Li$_3$SbS$_3$ [Pna2$_1$, No. 33] | HSE06 | calculated energy band gap: 3.14 eV
SrZn$_2$P$_2$ [I4/mmm, No. 139] | r2SCAN | calculated energy band gap: 0.51 eV; vs measured: SrZn2P2 (P-3m1): band gap 1.7 eV (powder, diffuse reflectance)
Rb$_2$CuNiCl$_6$ [P$\bar{3}$m1, No. 164], -1% biaxial strain in the (0001) plane | r2SCAN | calculated energy band gap: 0.00 eV
NaLiOsCl$_6$ [P$\bar{3}$1c, No. 163] | HSE06 | calculated energy band gap: 1.56 eV
C$_2$H$_9$Cl$_2$NNiO$_4$ [P2$_1$, No. 4] | HSE06 | calculated energy band gap: 5.19 eV
IrNi$_5$ [Cmmm, No. 65], -2.25% biaxial strain in the (010) plane, other dimensions held | r2SCAN+rVV10 | calculated energy band gap: 0.00 eV
ReNiB$_2$ [Amm2, No. 38] | HSE06 | calculated energy band gap: 0.00 eV
RaAlO$_6$I [P312, No. 149] | HSEsol | calculated energy band gap: 4.48 eV
MgRuGe2O6 [C2/m], on the lattice of MgRuPb2O6 | HSE06 | calculated energy band gap: 0.00 eV
ScGe$_2$InSeS$_4$ [Cm, No. 8] | PBEsol | calculated energy band gap: 0.17 eV
TlNbO$_3$ [R3m, No. 160] | HSE06 | calculated energy band gap: 2.13 eV
BiN2F5 [Immm], +1.2% shear strain between [010] and [100] | evGW0@r2SCAN | calculated energy band gap: 7.01 eV